Simulation summary

Mg2InGa3O8 [No. 166] was studied in PBEsol, where its bulk modulus B equals 163 GPa.
Within r2SCAN+rVV10, Ca2SnS4 [No. 65] is found to have a bulk modulus B of 48 GPa.
Within MACE-MPA-0+D3(BJ) (machine-learned potential), Hf2Sn3S10 [No. 164] is found to have a bulk modulus B of 43 GPa.
Within r2SCAN, Ca3Ga2Al9 [No. 71] is found to have a bulk modulus B of 60 GPa.
Hf2SnN [R3m] was studied in PBEsol, where its bulk modulus B equals 163 GPa.
Within r2SCAN, Tb3Pt2Ga9 [No. 71] is found to have a bulk modulus B of 100 GPa.
Within r2SCAN+rVV10, Pb2Te3 [No. 15] is found to have a bulk modulus B of 31 GPa.
NbCrGe [No. 189] was studied in PBEsol, where its bulk modulus B equals 215 GPa.
Mg5Se4Te [No. 160] was studied in SevenNet-0 (machine-learned potential), where its bulk modulus B equals 43 GPa.
Within r2SCAN, VMn6Al5 [No. 71] is found to have a bulk modulus B of 91 GPa.
Within r2SCAN, Hf4RhIr2 [No. 166] is found to have a bulk modulus B of 180 GPa.
Within r2SCAN, Y3ScCSb2 [No. 71] is found to have a bulk modulus B of 79 GPa.
Fe2SnSi [No. 123] (lattice fixed to that of Fe2GaSi) was studied in MACE-MPA-0 (machine-learned potential), where its bulk modulus B equals 359 GPa.
As measured, AgGaS2 (I-42d) has a bulk modulus of 60 GPa (give or take 8, by high-pressure x-ray diffraction). Within r2SCAN, tetragonal silver gallium disulfide is found to have a bulk modulus B of 68 GPa.
Within PBEsol, HfTi3CN3 [No. 221] is found to have a bulk modulus B of 286 GPa.
Within r2SCAN, Cu2MnTe2 [F-43m] is found to have a bulk modulus B of 64 GPa.
Within r2SCAN, Nb2Se3 [C2/m] is found to have a bulk modulus B of 66 GPa.
K2BaTe2 [No. 129] was studied in r2SCAN+rVV10, where its bulk modulus B equals 21 GPa.
CuBi2O6 [No. 5] was studied in MACE-MPA-0 (machine-learned potential), where its bulk modulus B equals 60 GPa.
Within PBEsol, HfTa2Mo [No. 123] is found to have a bulk modulus B of 179 GPa.
Fe5Co6Zn [No. 71] was studied in r2SCAN, where its bulk modulus B equals 208 GPa.
Within r2SCAN+U, MgMn5O7F [No. 160] is found to have a bulk modulus B of 144 GPa.
Within r2SCAN+rVV10, Pb2MgCdTe2O12 [No. 147] is found to have a bulk modulus B of 118 GPa.
trigonal hafnium molybdate [No. 163] was studied in r2SCAN+rVV10, where its bulk modulus B equals 35 GPa.
Within PET-OMat-S (machine-learned potential), Sr2Mg2BiSb [No. 107] (SL with (m, n) = (1, 1)) is found to have a bulk modulus B of 35 GPa.
Within PET-OMat-S (machine-learned potential), Pt2Pd2Co3Ni [No. 12] is found to have a bulk modulus B of 156 GPa.
Within r2SCAN+rVV10, MgHg4Se5 [No. 82] is found to have a bulk modulus B of 52 GPa.
Within r2SCAN, Ba2NiSn3 [Fmmm] is found to have a bulk modulus B of 43 GPa.
UMn5P3 [Pnma] was studied in r2SCAN, where its bulk modulus B equals 101 GPa.
CrFeCo2 [P4/mmm] was studied in r2SCAN, where its bulk modulus B equals 163 GPa.
Mn3Ga [Fm-3m] was studied in r2SCAN, where its bulk modulus B equals 93 GPa.
As measured, In(OH)3 (Im-3) has a bulk modulus of 99 GPa. In(OH)3 (indium trihydroxide) [No. 148] was studied in r2SCAN+rVV10, where its bulk modulus B equals 84 GPa.